We ran r²SCAN+SOC on SiPN₃ (space group Cc, #9) and found that its r2SCAN gap with the coupling is 4.49 eV.
We ran r²SCAN+SOC on Ag₂BAsS₄ (space group Pmn2₁, #31) and found that its r2SCAN gap with the coupling is 1.32 eV.
We ran r²SCAN+SOC on K₆Na₃GaP₄ (space group P6₃/mmc, #194) and found that its r2SCAN gap with the coupling is 1.48 eV.
We ran r²SCAN+SOC on alpha-BaZn₂As₂ (space group Pnma, #62) and found that its r2SCAN gap with the coupling is 0.48 eV. Experiment gives BaZn2As2 (tetragonal ThCr2Si2-type (beta), I4/mmm) a band gap of 0.23 eV (ceramic, four-probe dc conductivity).
We ran r²SCAN+SOC on RbThReN₄ (space group P2₁/m, #11) and found that its r2SCAN gap with the coupling is 2.69 eV.
When RbAuCl₂ (space group P6₃/mmc, #194) is calculated with r²SCAN+SOC, the r2SCAN gap with the coupling is 3.71 eV.
When monoclinic Bi₂O₃ is calculated with r²SCAN+SOC, the r2SCAN gap with the coupling is 2.48 eV. When it is measured, the band gap is 2.8 eV (α, monoclinic).
We ran r²SCAN+SOC on ordered Na₁.₅Li₀.₅ZrS₃ (space group C2/m, #12) and found that its r2SCAN gap with the coupling is 1.98 eV.
We ran r²SCAN+SOC on CsTl₂YF₆ (space group R-3, #148) and found that its r2SCAN gap with the coupling is 4.72 eV.
When SiICl₂ (space group C2/m, #12) is calculated with r²SCAN+SOC, the r2SCAN gap with the coupling is 3.81 eV.
When LiYCr2O8 (space group I-4m2) is calculated with r²SCAN+SOC, the r2SCAN gap with the coupling is 2.39 eV.
We ran r²SCAN+SOC on Sr₄Bi₂S (space group Cmce, #64) and found that its r2SCAN gap with the coupling is 0.64 eV.
We ran r²SCAN+SOC on Rb₃Y₃PtO₈ (space group R-3m, #166) and found that its r2SCAN gap with the coupling is 1.94 eV.
We ran r²SCAN+SOC on C₁₀H₁₂O₈ (space group P-1, #2) and found that its r2SCAN gap with the coupling is 3.30 eV.
We ran r²SCAN+SOC on C14H10ClP (space group P21) and found that its r2SCAN gap with the coupling is 3.55 eV.
When C₂₄H₁₆Br₄Cu₂FeN₈ (space group P-1, #2) is calculated with r²SCAN+SOC, the r2SCAN gap with the coupling is 1.84 eV.